Computed values

We ran DFT (r2SCAN) on AgCaScF6 (P3, No. 143) and found that its volume per atom is 12 Å³ per atom. We ran DFT (r2SCAN) on Pb2LaTaO6 (R-3, No. 148) and found that its volume per atom is 16 Å³ per atom. We ran DFT (r2SCAN) on Ag2PbZrF8 (Pmmm, No. 47) and found that its volume per atom is 15 Å³ per atom. When Hf2Ti3CN4 (I4mm, No. 107) is calculated with optB86b-vdW, the volume per atom is 11 Å³ per atom. We ran r²SCAN+rVV10 on CuAu-ordered In0.5Al0.5As and found that its volume per atom is 25 Å³ per atom. We ran PET-OMat-S (machine-learned potential) on Zr2Ti2PdPt3Si4 (Fmm2, No. 42) and found that its volume per atom is 18 Å³ per atom. When LaPdAgGe2 (I-4m2, No. 119) is calculated with DFT (r2SCAN), the volume per atom is 20 Å³ per atom. We ran DFT (r2SCAN) on Mg2Pb2SbPAs2 (P1) and found that its volume per atom is 30 Å³ per atom. We ran r²SCAN+rVV10 on La5PSe4 (I4/mmm, No. 139) and found that its volume per atom is 28 Å³ per atom. We ran DFT (PBEsol) on Co3CuAl4 (P4/mmm, No. 123) (uniaxial strain ∥ [100]: +1.2%) and found that its volume per atom is 12 Å³ per atom. We ran DFT (r2SCAN) on Hf2In2N (P-6m2, No. 187) and found that its volume per atom is 19 Å³ per atom. When PdTe (P6_3mc, No. 186) is calculated with optB88-vdW, the volume per atom is 28 Å³ per atom. In experiments on PdTe (P63/mmc), the volume is 21.17 Å³/atom (diffraction). We ran DFT (r2SCAN) on KIr2As2 (I4/mmm) and found that its volume per atom is 22 Å³ per atom. We ran DFT (PBEsol) on Sc4GaC2Bi (P-6m2, No. 187) and found that its volume per atom is 18 Å³ per atom. When LiMg2CoFeS5 (C2, No. 5) is calculated with DFT (r2SCAN), the volume per atom is 21 Å³ per atom. We ran DFT (r2SCAN) on Zr2CoNi3Si4 (P-4m2, No. 115) and found that its volume per atom is 13 Å³ per atom. We ran HSE06+D3(BJ) on TiWS2Se2 (P-3m1, No. 164) (at 6 GPa) and found that its volume per atom is 17 Å³ per atom. When CdGeO3 (R-3c, No. 167) is calculated with DFT (r2SCAN), the volume per atom is 10 Å³ per atom. Experimentally, CdGeO3 (C2/c) has a volume of 13.41 Å³/atom (diffraction). When C (Fd-3m) (-2.4% uniaxial strain along [111]) is calculated with AIREBO (force field), the volume per atom is 5 Å³ per atom. Measurements on unstrained C (Fd-3m) find a volume of 5.67 Å³/atom (diffraction). We ran DFT (r2SCAN) on C14 Laves phase TmRu2 and found that its volume per atom is 17 Å³ per atom. We ran r²SCAN+rVV10 on InBi (P-6m2, No. 187) and found that its volume per atom is 30 Å³ per atom. In experiments on InBi (P4/nmm), the volume is 29.88 Å³/atom (diffraction). We ran PET-OMAD-S (machine-learned potential) on LaRh2Si2N (I4/mmm, No. 139) ((100) in-plane biaxial strain of +1.5%) and found that its volume per atom is 16 Å³ per atom. We ran MACE-MPA-0 (machine-learned potential) on Sc2FeSn4Ge2 (I4/mmm, No. 139) and found that its volume per atom is 22 Å³ per atom. When Ni3AuIn2 (P6/mmm, No. 191) is calculated with DFT (PBEsol), the volume per atom is 16 Å³ per atom.